DFT results

wolframite-type GaTaO4, +2% biaxial strain in (010), no Poisson relaxation by HSE06+BSE → binding energy of the lowest Q = 0 exciton 0.524 eV, refractive index n at 589 nm with electron-hole interaction 2.281
α-PbO2-type MgF2, Bi at the Mg position, site fraction 1/8 by DFT-r2SCAN → total spin magnetic moment of the cell 0.999 μB, highest spin moment of any atom 0.435 μB
ZnInAsTe (R3m, no. 160) by HSE06 + SOC → intrinsic σ/τ along the a axis at 600 K 0.0013 ×10¹⁸ per Ω m s, intrinsic σ/τ along the a axis at 900 K 0.032 ×10¹⁸ per Ω m s, relaxation-time-normalized electrical conductivity of the undoped crystal parallel to the c axis at 600 K 0.00099 ×10¹⁸ per Ω m s, relaxation-time-normalized electrical conductivity of the undoped crystal parallel to the c axis at 900 K 0.024 ×10¹⁸ per Ω m s
amorphous In31Zn27Sn23Si19 oxide by r²SCAN+rVV10 (remark: a learned potential made the glass) → density 5.571 g/cm^3, elastic modulus (E) 99.122 GPa, average coordination number of the cations 5.004, average bond distance 2.016 Å, ΔEf -1.976 eV per atom
RaH2 (P63/mmc, no. 194) by r²SCAN shifted to the HSE06 gap → energy at which direct absorption first reaches 1 per micrometre 3.89 eV, computed blueshift of the absorption onset from the bandgap 1.10 eV, energy at which direct absorption first reaches 10 per micrometre 4.17 eV, α at 589 nm (direct transitions only) 0.00 per μm, ideal PCE at 0.5 μm absorber thickness (direct transitions only) 0.1 %
LaNiSi (P63/mmc, no. 194) by DFT-r2SCAN → EFG Vzz (La) -12.8 ×10²¹ V/m², EFG asymmetry parameter η at the La site 0.00, magnitude of e²qQ/h at the La site 63.7 MHz, max. NQR freq. (La) 13.7 MHz, EFG Vzz (Ni) 2.83 ×10²¹ V/m², EFG asymmetry parameter η at the Ni site 0.00
SrAu5 (F-43m, no. 216) by DFT-r2SCAN → computed band gap 0.0 eV
KAsSe2 (Cc, no. 9) by rev-vdW-DF2 → V/N 31 Å3/atom [experiment: KAsSe2 (P1): volume = 30.79 Å³/atom (diffraction)]
C20H12As4S4 (C2/c, no. 15) by DFT (LDA) → hole effective mass (harmonic mean over directions) 3.643 m0
Ba3LaInW2O12 (R3m, no. 160) by r²SCAN + SOC → spin-splitting energy ΔE (VB) 0.00 meV, magnitude of the conduction-band spin splitting 7 meV
CaLa2Bi3 (Immm) by r²SCAN+rVV10 → CIELAB lightness 63, color coordinate a* 0.00, CIELAB b* -3, CIELAB chroma C* 3
Lu2AsBi (R-3m, no. 166), at the lattice parameters of La2AsBi by DFT-HSE06 → computed band gap 0.0 eV
CsTmZnTe3 (Cmcm, no. 63), N at the Te position, Wyckoff site 8f, x = 0, y = 0.38, z = 0.55, optimal growth conditions for forming this defect by r²SCAN+rVV10 with HSE06 band edges (remark: further charges may be stable) → defect formation enthalpy with the Fermi energy at midgap 1.50 eV
Mo5Pt3 (Cmmm, no. 65) by DFT-r2SCAN → σ_abs/V for a small spherical nanoparticle in water at λ = 400–700 nm 9.2 μm²/μm³, σ_abs/V for a small spherical nanoparticle in water at λ = 700–1350 nm 2.9 μm²/μm³
CaSc2Se3 (Immm, no. 71) by DFT-r2SCAN → real part ε1 of the complex permittivity for 633 nm light -0.20, ε″(633 nm) 1.8
Mg2Pt3O8 (R-3m, no. 166) by DFT-r2SCAN → enthalpy of formation -1.3 eV per atom
Na4ThS4 (C2/m, no. 12) by r²SCAN+rVV10 → energy above the convex hull 49 meV/atom, energy of cohesion 4.23 eV per atom, density 3.18 g/cm^3, formation enthalpy with spin-orbit coupling -1.649 eV per atom
BaYMn2O5 (P4/nmm, no. 129) by r²SCAN+U → Ba 5d contribution to N(EF) in states per eV per Ba atom 0.001, Y 4d contribution to N(EF) in states per eV per Y atom 0.006, Mn 3d contribution to N(EF) in states per eV per Mn atom 0.17, O 2p contribution to N(EF) in states per eV per O atom 0.046
Hg2Ge2AsP3 (C2), (001) surface, ending in As over Hg and, on the other side, ending in Hg over P by DFT-r2SCAN → averaged surface energy E_surf 0.64 J m-2, mean tensile surface stress τ (in-plane average) 1.5 N/m
PbAuCl6 (C2/m, no. 12) by r²SCAN+rVV10 → V/N 27 Å3/atom
Ti2Ag (I4/mmm, no. 139) by DFT-HSE06 → V/N 17 Å3/atom
C6H4ClNO2 (P-1, no. 2), under 3 GPa pressure by rVV10 → V/N 10 Å3/atom [experiment: C6H4ClNO2 (P-1) at ambient pressure: volume = 11.04 Å³/atom (90 K, diffraction)]
Hf3SiO8 (I-42m, no. 121) by DFT-r2SCAN → ε∞ 4.35, ionic dielectric constant 15.4, optical index n 2.09, Δn 0.061, sub-gap reflectivity R 0.124, electronic polarizability volume 16.0 Å³ per formula unit
In4Al2PAs5 (P3m1) by PET-MAD-S 1.6 (machine-learned potential) → bulk modulus B 62 GPa
Ba8Y3Pt4O18 (Pm-3m, no. 221) by DFT-r2SCAN → ⟨V_Bader⟩(Ba) 25.8 Å3, ⟨V_Bader⟩(Y) 11.5 Å3, ⟨V_Bader⟩(Pt) 22.2 Å3, ⟨V_Bader⟩(O) 13.4 Å3
SrSiO3 (R-3c, no. 167) by DFT-r2SCAN → energy above the convex hull 83 meV/atom, energy of cohesion 6.18 eV per atom, density 3.68 g/cm^3 [experiment: SrSiO3 (hexagonal SrSiO3): density = 3.65 g/cm³ (single crystal)]
Sc2IrPt (Fm-3m) by DFT-r2SCAN → density 11.55 g/cm^3, energy relative to competing phases 35 meV/atom, energy of cohesion 6.40 eV per atom, DOS at EF 0.50 per eV per atom
SrAu2Zn2 (P4/nmm, no. 129) by DFT-HSE06 (remark: without LO-TO splitting) → maximum zone-center phonon frequency (no LO-TO splitting) 173 cm^-1
AgCrSnS4 (Imma, no. 74), at a temperature of 300 K by DFT-r2SCAN → lattice thermal conductivity along the a axis 3.9 W m-1 K-1, lattice thermal conductivity along [010] 4.2 W m-1 K-1, lattice part of the thermal conductivity along c 3.6 W m-1 K-1
Mg2SnO4 (P4122), electrons by r²SCAN + SOC → thermopower at 300 K for a doping level of 1e+18 cm⁻³ -358 μV K⁻¹, thermopower at 300 K for a doping level of 1e+19 cm⁻³ -172 μV K⁻¹, thermopower at 300 K for a doping level of 1e+20 cm⁻³ -49 μV K⁻¹
La2MgP2 (P4/mbm) by DFT-r2SCAN → spectral position of the reflectivity minimum 430 nm, reflectivity at the dip wavelength 35 %
CuSn2As3 (Cc, no. 9) by PET-MAD-S 1.6 (machine-learned potential) → lowest optical phonon frequency at Γ (imaginary shown as negative) 47.17 cm^-1